{"formula": "C18H9BBrF2N3", "sg": "P-1", "xc": "r2SCAN+rVV10", "formation enthalpy [eV/atom]": -0.21}
{"formula": "FeS", "sg": "P4/nmm, No. 129", "case": "[100] axis strained uniaxially by -1%", "xc": "r2SCAN+D3(BJ)", "remark": "without LO-TO splitting", "top zone-centre optical mode [cm-1]": 429}
{"formula": "cotunnite-type SrH2", "xc": "r2SCAN shifted to the HSE06 gap", "static refractive index n(0)": 1.89, "high-frequency dielectric constant": 3.56, "refractive index at a wavelength of 589 nm": 1.95, "optical anisotropy Δn in the long-wavelength limit": 0.031, "birefringence Δn at 589 nm": 0.041, "Abbe number Vd": 21}
{"formula": "TaVO5", "sg": "P4/n, No. 85", "case": "(100) face, film 13.6 angstroms in thickness", "xc": "WC", "surface electron affinity χ [eV]": 5.66}
{"formula": "Rb3Cu5Se5", "sg": "P4/nmm", "xc": "r2SCAN+rVV10", "minimum principal-axis plasma energy ħω_p,min [eV]": 0.26, "median-to-maximum ratio of the plasma frequencies along the three principal axes": 1, "flat-surface absorptance averaged over the solar spectrum [%]": 73, "visible light transmission (VLT) at 10 nm film thickness [%]": 72, "plasmonic quality factor −ε1/ε2 at 633 nm": 0.00, "reflectance at 633 nm [%]": 19}
{"formula": "BeGa2S4", "sg": "I-42m, No. 121", "xc": "r2SCAN meta-GGA", "density [g/cc]": 3.40, "decomposition energy (negative if stable) [meV per atom]": -16, "E_coh [eV/atom]": 3.99}
{"formula": "NaSbTeO6", "sg": "P-31c, No. 163", "xc": "r2SCAN meta-GGA", "5s orbital population per Sb atom (occupied states)": 0.7, "occupied Sb 5s band centre relative to the VBM [eV]": -7.54, "5p orbital population per Sb atom (occupied states)": 1.1, "occupied Sb 5p band centre relative to the VBM [eV]": -4.08, "5s orbital population per Te atom (occupied states)": 0.7, "occupied Te 5s band centre relative to the VBM [eV]": -9.18}
{"formula": "CaCd2Se3", "sg": "Cc, No. 9", "xc": "r2SCAN meta-GGA", "mean atomic volume [Å^3/atom]": 30.9}
{"formula": "WGa2OF5", "sg": "I4mm, No. 107", "xc": "DFT (PBEsol)", "formation enthalpy [eV/atom]": -1.92}
{"formula": "orthorhombic perovskite ScCrO3", "xc": "r2SCAN+U", "bulk modulus [GPa]": 217}
{"formula": "La3Y3Bi3TeSe2", "sg": "Cm, No. 8", "xc": "DFT (PBEsol)", "density of states within about 0.4 eV of the Fermi energy [states/eV per atom]": 0.463, "GH [GPa]": 33.79, "VRH-averaged elastic modulus E [GPa]": 86.27, "highest Γ-point phonon frequency of the simulation cell [cm-1]": 170.1, "mixing energy relative to LaYBiTe and LaYBiSe in the R3m structure [meV per atom]": 7.096, "ν (Hill average)": 0.276}
{"formula": "Ge3Si", "sg": "P3m1, No. 156", "xc": "r2SCANh", "theoretical smallest direct gap [eV]": 0.76, "theoretical Eg (with SOC) [eV]": 0.67, "density [g/cc]": 4.67, "decomposition energy (negative if stable) [meV per atom]": 24}
{"formula": "ScZrZn", "sg": "I4mm", "xc": "r2SCAN meta-GGA", "mean net atomic charge of Sc from Bader analysis [e]": 1.24, "mean net atomic charge of Zr from Bader analysis [e]": 0.02, "mean net atomic charge of Zn from Bader analysis [e]": -1.26}
{"formula": "Ce3AmZr4O14", "sg": "R-3m, No. 166", "xc": "r2SCAN+U", "nearest-neighbour bond length d(Zr–O) [Å]": 2.10, "nearest-neighbour bond length d(Am–O) [Å]": 2.31, "nearest-neighbour bond length d(Ce–O) [Å]": 2.33}
{"formula": "TiSi2 (001) [Cmcm]/cubic Ag2O (110)", "xc": "r2SCAN+rVV10 with HSE06 band edges", "remark": "this method failed a lab check: a barrier's change between two metals on one substrate", "n-SBH [eV]": 0.08, "p-SBH [eV]": 0.95}
{"formula": "V2NiCu", "sg": "P4/mmm, No. 123", "xc": "r2SCAN meta-GGA", "interband ε2 at 3 eV": 22, "interband ε2 at 5 eV": 8.9}
{"formula": "C7H11NO3S", "sg": "Cc, No. 9", "xc": "r2SCAN+rVV10", "ratio of bulk to shear moduli (K/G)": 2.15, "longitudinal speed of sound [km/s]": 3.87, "transverse elastic wave velocity vt [km/s]": 2.07, "mean sound velocity vm [km/s]": 2.31, "Debye temperature (ΘD) [K]": 342, "κph,min [W/(m K)]": 1.1}
{"formula": "anti-PbCl2-type Cs2S", "xc": "r2SCAN+rVV10", "E_hull [meV per atom]": 0.0, "E_coh [eV/atom]": 2.82, "density [g/cc]": 4.23, "experiment": "cohesive energy = 2.74 eV per atom (heats of formation), density = 4.15 g/cm³ (pycnometric)"}
{"formula": "NbVCrMn", "sg": "F-43m", "xc": "r2SCAN meta-GGA", "average Bader volume of Nb [Å^3]": 15.1, "average Bader volume of V [Å^3]": 11.3, "average Bader volume of Cr [Å^3]": 13.6, "average Bader volume of Mn [Å^3]": 14.8}
{"formula": "MnPd2Ag", "sg": "I4/mmm, No. 139", "xc": "r2SCAN meta-GGA", "ρ × λ (worst axis) [×10⁻¹⁶ Ω m²]": 14.0}
{"formula": "Ta4Cr", "sg": "I4/m", "xc": "r2SCAN meta-GGA", "ε′(633 nm)": 0.01, "absorptive part ε2 of the complex permittivity for 633 nm light": 19}
{"formula": "La2NiP2", "sg": "I4/mmm, No. 139", "xc": "r2SCAN+rVV10", "theoretical bandgap energy [eV]": 0.00}
{"formula": "HfTiZr4Si4", "sg": "P4/m, No. 83", "case": "+2% (001) biaxial strain, out-of-plane dimension fixed", "xc": "rev-vdW-DF2", "theoretical bandgap energy [eV]": 0.00}
{"formula": "MgZrN2", "sg": "I4_1/amd, No. 141", "case": "-3% (001) biaxial strain, out-of-plane dimension fixed", "xc": "r2SCAN meta-GGA", "⟨dNN⟩ [Å]": 2.163, "minimum first-shell distance around N [Å]": 2.163, "longest N bond length in the first coordination shell [Å]": 2.389}
{"formula": "SiOSe", "sg": "I212121", "xc": "r2SCAN+rVV10", "bulk modulus [GPa]": 36}
{"formula": "MgScPtAg", "sg": "F-43m", "xc": "DFT (PBEsol)", "density of states within about 0.2 eV of the Fermi energy [states/eV per atom]": 0.569, "average Fermi velocity [10⁵ m/s]": 6.162, "GH [GPa]": 38.42, "VRH-averaged elastic modulus E [GPa]": 103.5, "C11 [GPa]": 141.5, "C12 [GPa]": 98.44}
{"formula": "BaTaO3", "sg": "Pm-3m, No. 221", "xc": "PET-MAD-S 1.6 (machine-learned potential)", "bulk modulus [GPa]": 177}
{"formula": "78.5SnO2-11.5ZrO2-4.7In2O3-5.2ZnO glass (mol%)", "xc": "r2SCAN+rVV10", "remark": "a learned potential made the glass", "vibrational specific heat (harmonic, T = 100 K) [kJ/(kg K)]": 0.158, "vibrational specific heat (harmonic, T = 150 K) [kJ/(kg K)]": 0.238, "vibrational specific heat (harmonic, T = 200 K) [kJ/(kg K)]": 0.301, "vibrational specific heat (harmonic, T = 250 K) [kJ/(kg K)]": 0.349, "vibrational specific heat (harmonic, T = 300 K) [kJ/(kg K)]": 0.383, "vibrational specific heat (harmonic, T = 400 K) [kJ/(kg K)]": 0.427}
{"formula": "CaMn4S8", "sg": "R-3m, No. 166", "xc": "r2SCAN meta-GGA", "calcium 3d density of states at the Fermi energy per eV per calcium atom": 0.11, "manganese 3d density of states at the Fermi energy per eV per manganese atom": 0.46, "sulfur 3p density of states at the Fermi energy per eV per sulfur atom": 0.30}
{"formula": "ScFeGe", "sg": "I4/mmm", "case": "spins ferromagnetic", "xc": "AM05", "density of states within about 0.4 eV of the Fermi energy [states/eV per atom]": 0.645, "maximum spin magnetic moment on a single atom [μ_B]": 0.001, "experiment": "ScFeGe (P-62m): ordered moment = 0.53 μB (for Fe, at 4 K, by neutron diffraction, on a single crystal)"}
{"formula": "alpha-SrCr2O4", "xc": "r2SCAN+U", "total magnetic moment per atom [μB per atom]": 0.00}
{"formula": "BaBiS3", "sg": "P2_12_12_1, No. 19", "xc": "r2SCAN+rVV10", "average Bader volume of Ba [Å^3]": 25.7, "average Bader volume of Bi [Å^3]": 23.9, "average Bader volume of S [Å^3]": 29.1}